We ran r2SCAN+rVV10 on Ba2SrPbS4 (space group Imma) and found that its mean atomic volume is 29.6 A^3/atom.
When monoclinic Na₂C₃O₂ (space group C2/c) is calculated with DFT (r2SCAN), the mean atomic volume is 13.3 A^3/atom. In experiments on Na2C3O2 (C2/c), the volume is 13.64 Å³/atom (293 K, diffraction).
When SiSn (space group P3m1) (-1.5% biaxial strain in the (0001) plane) is calculated with GFN1-xTB (tight binding), the mean atomic volume is 27.0 A^3/atom.
When Ba2Sb2O5 (space group P21/c) is calculated with hybrid DFT (HSE06), the mean atomic volume is 18.2 A^3/atom.
When tetragonal Pt₄Ge (space group I4/mmm) is calculated with DFT (r2SCAN), the mean atomic volume is 16.1 A^3/atom.
When c-Zr₃N₄ is calculated with hybrid DFT (HSE06), the mean atomic volume is 10.9 A^3/atom. When Zr3N4 (I-43d) is measured, the volume is 10.94 Å³/atom (diffraction).
When MnFeGe (space group P63/mmc) (at 6 GPa) is calculated with OFR2, the mean atomic volume is 11.5 A^3/atom.
We ran OFR2 on rhombohedral ordered GeS₀.₂₅Te₀.₇₅ (space group R3m) (+1% biaxial strain in the (0001) plane) and found that its mean atomic volume is 25.7 A^3/atom.
We ran DFT (r2SCAN) on monoclinic Hf₂Ti₃C₄ (space group C2/m) and found that its mean atomic volume is 12.3 A^3/atom.
When trigonal CaLaZn₂As₂ (space group P3̄m1) is calculated with r2SCAN+SOC, the mean atomic volume is 22.5 A^3/atom.
We ran DFT (r2SCAN) on orthorhombic YHfCo₂Zn (space group Imm2) and found that its mean atomic volume is 16.8 A^3/atom.
When tetragonal EuMgGa₃ (space group I4̄m2) is calculated with DFT (r2SCAN), the mean atomic volume is 21.0 A^3/atom.
When zinc-blende ZnS (space group F4̄3m) is calculated with PBEsol, at 300 K with vibrations, on the crystal relaxed again in that, the mean atomic volume is 19.4 A^3/atom. In the lab, it shows a volume of 19.09 Å³/atom (diffraction).
When tetragonal YPd₅Sn (space group P4/mmm) is calculated with DFT (r2SCAN), the mean atomic volume is 18.0 A^3/atom.
We ran HSE06+D3 on tetragonal Bi₁₅O₁₆Te₂Cl₁₅ (space group P4mm) and found that its mean atomic volume is 18.1 A^3/atom.
When cubic CoTi₂S₄ (space group Fd3̄m) is calculated with DFT (r2SCAN), the mean atomic volume is 18.1 A^3/atom.
We ran hybrid DFT (HSE06) on orthorhombic WMoRu₃Ag₃ (space group Amm2) and found that its mean atomic volume is 15.4 A^3/atom.
When orthorhombic ordered Al₂Se₂Te₀.₅S₀.₅ (space group Pmm2) (+3% biaxial strain in the (100) plane) is calculated with DFT (r2SCAN), the mean atomic volume is 29.5 A^3/atom.
We ran HSE06+D3 on Ag2SnTeS2 (space group Cmc21) and found that its mean atomic volume is 26.1 A^3/atom.
When cubic Rb₂SeCl₆ (space group Fm3̄m) is calculated with SCAN, the mean atomic volume is 27.3 A^3/atom. Experiment gives it a volume of 27.59 Å³/atom (diffraction).
When monoclinic MgAu₂F₈ (space group C2/m) is calculated with r2SCAN+rVV10, the mean atomic volume is 13.4 A^3/atom. As measured, MgAu2F8 (P21/c) has a volume of 14.02 Å³/atom (diffraction).
We ran SevenNet-l3i5 (machine-learned potential) on trigonal PNSe (space group P3₂) and found that its mean atomic volume is 19.1 A^3/atom.
When C6H10Br4FeN2 (space group P21/m) is calculated with r2SCAN+rVV10, the mean atomic volume is 13.2 A^3/atom. When it is measured, the volume is 14.25 Å³/atom (294 K, diffraction).
When La2HgI6 (space group P-31m) is calculated with r2SCAN+rVV10, the mean atomic volume is 48.9 A^3/atom.
We ran r2SCAN+rVV10 on triclinic C₆H₂₄Cl₆N₃Sb (space group P1̄) and found that its mean atomic volume is 11.1 A^3/atom.
We ran r2SCANh on hexagonal YMn₃O₅ (space group P6₃/mmc) and found that its mean atomic volume is 12.8 A^3/atom.
When Ti3Al (space group I4/mmm) is calculated with DFT (r2SCAN), the mean atomic volume is 16.8 A^3/atom. In the lab, Ti3Al (P63/mmc) shows a volume of 16.72 Å³/atom (300 K, diffraction).
We ran PET-OMAD-S (machine-learned potential) on trigonal RuIr (space group P3̄m1) and found that its mean atomic volume is 13.7 A^3/atom.
When monoclinic Cd₃PbS₂Te₂ (space group Pm) is calculated with DFT-PBEsol, the mean atomic volume is 29.8 A^3/atom.
We ran r2SCAN+rVV10 on wurtzite BeTe (space group P63mc) and found that its mean atomic volume is 22.6 A^3/atom.
When rhombohedral As₈Te₉ (space group R3̄m) is calculated with r2SCAN+rVV10, the mean atomic volume is 27.2 A^3/atom.
When tetragonal U₃Si (+1.6% biaxial strain in the (100) plane) is calculated with DFT-PBEsol, the mean atomic volume is 18.8 A^3/atom. As measured, unstrained U3Si (I4/mcm) has a volume of 19.77 Å³/atom (diffraction).